First-principles data

Crystal, Space group, Case, Theory, Remark, Result
Co3Ni2Ag3, Cmmm, -, PBEsol+DMFT, -, maximum long-time d-shell magnetic moment in the paramagnetic phase 1.599 μB; largest instantaneous d-shell moment m_inst 1.840 μB
Cd5HgS5Te, P3m1, -, PBEsol, -, density 5.516 g/cm³; mean nearest-neighbor separation 2.551 angstrom; unit-cell parameter a 4.205 angstrom; unit-cell parameter c 20.65 angstrom; Hg-site bond length averaged over the 4 nearest neighbours 2.559 angstrom
manganotantalite (MnTa2O6), -, -, r²SCAN+U, -, pressure derivative of the highest mode frequency 3.0 cm-1/GPa; γi of the highest-frequency mode 0.51; lowest Grüneisen parameter among modes from 50 cm-1 upward -0.74; bulk modulus 152 GPa
tetragonal Nb4Fe4Si7, #139, "point defect V_Fe^{0}, under iron-rich conditions", r²SCAN, -, formation enthalpy 1.31 eV
tetragonal NaBiWO4(SO4), #82, -, r²SCAN, -, shortest S–O bond length 1.49 angstrom; shortest W–O bond length 1.78 angstrom; shortest Bi–O bond length 2.38 angstrom; shortest Na–O bond length 2.45 angstrom
orthorhombic YPd3Au2, #65, -, r²SCAN, -, elastic constant C11 188 GPa; elastic constant C12 119 GPa; elastic constant C13 122 GPa; elastic constant C22 196 GPa; elastic constant C23 117 GPa; elastic constant C33 189 GPa
a-Ge32Sb15Te53, -, -, r²SCAN+rVV10, a learned potential made the glass; its conductivities tend to be high, amorphous limit of thermal conductivity (Cahill–Pohl) at 300 K 0.27 W m-1 K-1; Cahill minimum lattice thermal conductivity κ_min at high temperature 0.28 W m-1 K-1; longitudinal wave velocity 2.41 km/s; transverse sound velocity 1.32 km/s
monticellite (CaMgSiO4), -, holes in the valence band, r²SCAN + spin-orbit coupling, -, "S (600 K, doping 1e+18 cm⁻³) 832 μV K⁻¹; S (600 K, doping 1e+19 cm⁻³) 634 μV K⁻¹; S (600 K, doping 1e+20 cm⁻³) 436 μV K⁻¹; S (600 K, doping 1e+21 cm⁻³) 242 μV K⁻¹"
hexagonal K3SmSi2O7, #193, -, r²SCAN, -, average partial charge on potassium by Bader partitioning 0.86 e; average partial charge on samarium by Bader partitioning 2.26 e; average partial charge on silicon by Bader partitioning 3.31 e; average partial charge on oxygen by Bader partitioning -1.63 e
Ca3Ru2O7, P2/c, -, r²SCAN, -, mean atomic volume 12.1 Å³/atom
monoclinic Dy2O3, -, "point defect Ca_Dy, Wyck. 4i, x/a = 0.47, y/b = 0, z/c = 0.19", r²SCAN with HSE06 band edges, -, "ZPL of the conduction-band-to-defect transition (initial charge state 0) 4.52 eV; relaxation energy for electron capture in charge state 0 0.94 eV; mean phonon energy ħω for electron capture at q = 0 51 meV; lower bound on the Huang–Rhys factor S for electron capture in charge state 0 18.5; classical NMP barrier (e⁻ capture, initial charge state 0) 3.39 eV; PL band maximum ħω_max for radiative capture of a CBM electron in charge state 0 3.58 eV"
tetragonal YNiPdGe2, #119, -, r²SCAN, -, "optical dielectric constant (real part, 633 nm) 0.00; absorptive part ε2 of the complex permittivity for 633 nm light 9.7"
orthorhombic YTaPt2Sn2, #31, -, r²SCAN, -, per-atom electron population of the occupied Sn(5s) states 1.4; occupied Sn 5s band center relative to the valence band maximum -7.76 eV; per-atom electron population of the occupied Sn(5p) states 3.0; occupied Sn 5p band center relative to the valence band maximum -2.85 eV
cubic Cu6MoO8, #200, uniaxially strained by -2.4% along [110], r²SCAN, -, mean atomic volume 10.8 Å³/atom
cubic Ga8BiAs7, #216, -, r²SCAN + spin-orbit coupling, "The undoped crystal's own electrons and holes change the coefficient by 10 μV/K or more up to 10¹⁹ per cm³ at 300 K, up to 10¹⁹ at 600 K and up to 10²⁰ at 900 K, and the second set's often at heavier doping and lower temperature too. Those values, of which some even have their sign reversed, hang on the gap, and on giving electrons and holes the same relaxation time. r2SCAN can close a real gap", intrinsic electron or hole concentration at 300 K 5.5e+17 cm⁻³; intrinsic electron or hole concentration at 600 K 2.4e+18 cm⁻³; intrinsic electron or hole concentration at 900 K 6.2e+18 cm⁻³
CaSnO3, Cmcm, -, "a hybrid's calculation of manganese's light (HSE06 ΔSCF on r²SCAN+U's structure, scaled to measurement)", -, emission energy Eem of Mn²⁺ 1.963 eV